formula & space group & case & measured & theory & remark & result \\
\hline
Cs2Ni2PdS4 & Fmmm & - & - & r²SCAN+rVV10 & - & hole eff. mass (a direction) 2.8 m_e; effective mass of holes in the b direction 4.0 m_e; c-axis hole mass m$_h$,c 34 m_e \\
Pb$_4$SSe$_2$Te & Imma, No. 74 & Imma ordering, 62% unlike pairs & - & GFN1-xTB (tight binding) & - & Hill shear modulus 48.52 GPa; Hill Young's modulus E$_H$ 125.4 GPa; highest zone-center phonon frequency of the computed cell 221.8 cm⁻¹; energy relative to the ordered P2/m structure 36.59 meV/atom; isotropic Poisson ratio (VRH) 0.292; polycrystalline longitudinal sound velocity 4.291 km s⁻¹ \\
calcium bismuth telluride (Ca$_9$Bi$_2$Te$_6$) & Cmc2$_1$, No. 36 & (130) facet & - & r²SCAN+rVV10 & - & surface formation energy 0.5 J/m2 \\
NiFe2O4 & P4122 & - & NiFe2O4 (Fd-3m): bulk modulus = 198.2 GPa (single crystal, from measured single-crystal elastic constants) & r²SCAN+U & - & bulk modulus 198 GPa \\
Ti5Al2C3 & R-3m & - & - & DFT (r2SCAN) & - & ħω_p,a 4.1 eV; plasma energy along the c axis 1.5 eV \\
BaCaLaBiO$_6$ & P4$_2$/nnm, No. 134 & - & - & DFT (r2SCAN) & - & m$_e$* 0.82 m_e \\
1T-vanadium diselenide & - & tin dopant on a selenium site, sublattice concentration 1/18 & - & DFT (LDA) & doubtful: it includes the strain energy of another functional's geometry & substitution energy E$_{sub}$ 1.2 eV \\
Hf-Cu-Ga compound Hf$_4$CuGa & P4/mcc, No. 124 & - & - & DFT (r2SCAN) & - & spectral width of the indefinite-permittivity range 0.00 eV; mean ε2 over 800–2500 nm (interband only, no Drude term) 43 \\
orthorhombic Ba2SiO4 & Pnma & - & - & DFT (r2SCAN) & - & C44 22.2 GPa; C55 43.4 GPa; C66 45.6 GPa \\
diborane & P2$_1$/c, No. 14 & - & - & r²SCAN+rVV10 & - & zz component of the B electric-field-gradient tensor in its principal axis system 2.82 ×10²¹ V/m²; asymmetry parameter of the electric field gradient at B 0.85; B quadrupolar coupling constant C$_Q$ (absolute value) 2.77 MHz; frequency of the uppermost B NQR line 1.54 MHz \\
Zr-Co-Ru compound Zr$_2$Co$_3$Ru & P6$_3$/mmc, No. 194 & - & - & r²SCAN+SOC & - & local orbital moment on Co for spin quantisation along the c axis 0.075 Bohr magnetons; local orbital moment on Ru for spin quantisation along the c axis 0.020 Bohr magnetons; orbital contribution to the Co magnetic moment with spins oriented along the a axis 0.073 Bohr magnetons \\
Pd-Pt-Au compound Pd$_6$PtAu$_3$ & Pbam, No. 55 & - & - & DFT (r2SCAN) & - & theoretical band gap with SOC 0.00 eV \\
CdAl4Sb4S & R3m & - & - & r²SCAN and r²SCAN+rVV10 & signs depend on the cell's orientation & Pockels coefficient r$_{33}$ 1.70 pm/V; Pockels coefficient r$_{22}$ -1.62 pm/V; Pockels coefficient r$_{13}$ -1.48 pm/V; Pockels coefficient r$_{51}$ -1.48 pm/V \\
C$_6$H$_6$CoN$_8$O$_4$ & C2/c, No. 15 & - & - & r²SCAN+rVV10 & - & E_above_hull 276 meV/atom; cohesion energy 4.85 eV per atom; density ρ 2.17 g/cm³ \\
sodium silver nickel chloride (Na$_2$Ag$_2$NiCl$_6$) & C2/m, No. 12 & - & - & hybrid DFT (HSE06) & - & theoretical min. direct gap 3.63 eV \\
Th-Pt-In-Sn compound ThPt$_{15}$In$_2$Sn$_2$ & R-3m, No. 166 & - & - & DFT (r2SCAN) & - & shear modulus 62 GPa; E 170 GPa \\
HfTi$_3$OsIr$_3$Sb$_4$ & R3m, No. 160 & - & - & DFT (r2SCAN) & - & bulk modulus 169 GPa \\
Ag-Zn-Al compound AgZn$_5$Al$_6$ & Cmmm, No. 65 & - & - & DFT (r2SCAN) & - & ε″ (interband, 3 eV) 11; ε″ (interband, 5 eV) 1.6 \\
Am$_2$O$_2$Se & P-3m1, No. 164 & - & - & hybrid DFT (HSE06) & - & theoretical min. direct gap 1.24 eV \\
rutile hafnium oxide & - & hydrogen at an interstitial site, defect formation energy minimized over growth conditions & - & r²SCAN with HSE06 band edges & - & formation energy in the +1 charge state with the Fermi level at the valence band maximum -1.82 eV; formation energy in the -1 charge state with the Fermi level at the valence band maximum 6.21 eV \\
TiRh4Al5 & P4/mmm & neutral Ti vacancy, 40-atom cell & - & OFR2 & - & average DOS within approximately ±0.4 eV of the Fermi level 0.395 states/eV per atom \\
V2WAl & Ama2 & - & - & DFT (r2SCAN) & - & maximum ρλ over the transport axes 17.4 ×10⁻¹⁶ Ω m²; spin polarization of the current -48 % \\
arsenopyrite-type FeAsTe & - & - & - & DFT (r2SCAN) & - & thermal-expansion term (dE_g/dT)_TE at 300 K -0.04 meV/K; lattice expansion contribution to the zero-point renormalization of the band gap -7 meV; thermal expansion (TE) correction to the static-lattice bandgap at 300 K -15 meV \\
V7Ga3H2 & Cmmm & - & - & DFT (r2SCAN) & - & V 3d electron count per atom (filled states) 4.0; vanadium 3d band centre (filled states only, Fermi level at zero) -1.73 eV; Ga 4s electron count per atom (filled states) 1.1; gallium 4s band centre (filled states only, Fermi level at zero) -7.38 eV; Ga 4p electron count per atom (filled states) 2.6; gallium 4p band centre (filled states only, Fermi level at zero) -3.14 eV \\